Simulation summary

DD-r²SCANH with spin-orbit coupling run on BeGeP2 (I-42d) finished: theoretical bandgap energy = 1.62 eV
GW (G0W0@r²SCAN) run on Au2AlGaSSe3 (P1), constrained to the Ag2AlGaSSe3 lattice finished: theoretical bandgap energy = 2.40 eV
HSE run on NaLiPaTe3 (sodium lithium protactinium telluride) (Cmcm) finished: theoretical bandgap energy = 2.10 eV
mTASK run on LaRuPbSi (lanthanum ruthenium lead silicide) (P21/m), under uniaxial strain of +1% in the [010] direction finished: theoretical bandgap energy = 0.00 eV
HSE run on Zn4Si (Im-3m), on the lattice of Au4Si finished: theoretical bandgap energy = 0.00 eV
HISS run on TiNb2WCo2 (I4mm), +3% biaxial strain in the (001) plane finished: theoretical bandgap energy = 0.00 eV
HSE06+D3 run on monoclinic SrCrO4 finished: theoretical bandgap energy = 4.43 eV [lab value: optical gap 2.45 eV (taken as an indirect gap, at an unstated temperature, by optical absorption, on a single crystal)]
HSE run on LiAg2ScF6 (lithium silver scandium fluoride) (P21/c) finished: theoretical bandgap energy = 4.46 eV